Calculated properties

## AlN, pair made of a Si atom occupying an Al lattice site and a Hf atom occupying an Al lattice site
DFT-HSE06 results
binding energy (positive if they attract) (Fermi level at the valence band's top): -0.49 eV
binding energy (positive if they attract) (Fermi level at mid-gap): -0.49 eV
binding energy (positive if they attract) (between neutral defects): 1.06 eV

## Ta2NbMo9 in Immm
r²SCAN+SOC results
density of states within about 0.4 eV of the Fermi level: 0.485 states/eV per atom

## Ba3TeO6 in #14
r²SCAN shifted to the HSE06 gap results
onset of direct absorption at 1 per μm: 5.69 eV
calculated onset above band gap: 0.50 eV
onset of direct absorption at 10 per μm: 6.29 eV
direct absorption at 589 nm: 0.00 per μm
efficiency of an ideal solar cell 0.5 μm thick by direct absorption: 0.0 %

## α-quartz GeO2 in P3121
vdW-DF-cx results
formation energy: -1.68 eV/atom
experiment: formation enthalpy -550 kJ/mol (298 K, thermochemical tables)

## GaAgPd2 in #123
DFT-PBEsol results
phonon-limited resistivity at 300 K: 4.8 μΩ cm

## PtIr5 in #123
DFT-HSE06 results
calculated band gap: 0.00 eV

## Yb2CuGe6 in C2/m
DFT-r2SCAN results
mean Bader basin volume (Yb): 16.0 Å³
mean Bader basin volume (Cu): 14.5 Å³
mean Bader basin volume (Ge): 21.2 Å³

## VB2O4 in #9, double counting: following, bands: pbesol, kelvin: 600
PBEsol+DMFT at 600 K, paramagnetic results
gap of the paramagnet by DMFT: 2.4 eV
paramagnet's largest lasting local moment along one axis by DMFT: 2.97 μB
largest instantaneous local moment along one axis by DMFT: 3.03 μB

## ZnBeGe2As4 in #82
WC results
calculated smallest direct gap: 0.722 eV

## PbBaCl4 in #123
DFT-HSE06 results
volume: 30.8 Å³/atom

## HfTe3 in #11, Na atom occupying a Hf lattice site, substituted fraction x = 1/8
rVV10 results
substitution energy: 2.11 eV

## C12H12Ag2CoN8 in P-421c
r²SCAN+rVV10 results
highest phonon frequency: 3262 cm-1
mean phonon frequency: 1035 cm-1
Debye temperature of the mean phonon frequency: 1985 K
widest phonon gap: 1708 cm-1
zero point energy: 192.5 meV/atom
isochoric specific heat at 298 K: 0.651 J/(g K)